K$_2$Zn$_6$O$_7$ [Pnnm] (NSP calculation) was studied in r2SCAN, where its volume equals 13.0 Å³ per atom. Experiment gives K2Zn6O7 (P42nm) a volume of 13.20 Å³/atom (diffraction).

vanadium diselenide [C2/m] was studied in r2SCAN+rVV10, where its absorption of a small sphere in water (400 to 700 nm) equals 15 μm²/μm³ and its absorption of a small sphere in water (700 to 1350 nm) equals 3.9 μm²/μm³.

Within r2SCAN+rVV10, Rb$_2$RuBr$_4$F$_2$ [C2/m] is found to have an electrons per atom (filled shells, F 2p) of 5.5 and a band centre from the valence band top (filled shells, F 2p) of -4.68 eV.

amorphous Y55Al38Hf7 oxide was studied in r2SCAN+rVV10 (remark: a learned potential made the glass), where its density equals 4.909 g/cm³, its Young's modulus equals 129.335 GPa, its mean coordination of the cations equals 5.643, its mean bond length equals 2.140 Å and its formation energy equals -3.630 eV/atom.

Within r2SCAN+rVV10, Y$_3$Ge$_4$ (001) grown on rhombohedral InSe (0001) is found to have a shortest distance across of 2.88 Å and an interface dipole of -1.99 eV.

Zn$_2$HgS$_2$Te [I$\bar{4}$m2] was studied in HSE06, where its lattice constant a equals 4.124 Å, its lattice constant c equals 17.49 Å, its density equals 5.838 g/cm³, its mean distance to the nearest neighbour equals 2.466 Å, its shortest distance from Zn to its first shell of neighbours equals 2.403 Å and its longest distance from Zn to its first shell of neighbours equals 2.616 Å.

Within r2SCAN, Pt7Ge2B2 [Cmmm] is found to have a reflectance (450 nm) of 54 %, a reflectance (550 nm) of 58 %, a reflectance (633 nm) of 58 % and a reflectance (650 nm) of 58 %.

Rh$_5$Ir$_3$ [Pmm2] was studied in r2SCAN, where its states at Fermi level with spin-orbit coupling equals 1.09 per eV per atom and its cohesive energy with spin-orbit coupling equals 5.71 eV/atom.

K$_4$Al$_4$Sn$_{19}$ [I$\bar{4}$3m] was studied in r2SCAN+rVV10, where its volume equals 31.3 Å³ per atom.

NaClF$_6$ [R$\bar{3}$] was studied in HSE06+BSE, where its binding energy of the lowest direct exciton equals 2.296 eV, its energy of the lowest bright exciton equals 2.691 eV and its onset of strong absorption (10 per μm) equals 2.596 eV.

InAl5As3P3 [P3m1] was studied in MS1, where its formation energy equals -0.60 eV per atom.

cubanite (CuFe2S3) [Pnma] was studied in MS2, where its volume equals 18.2 Å³ per atom. As measured, it has a volume of 18.68 Å³/atom (diffraction).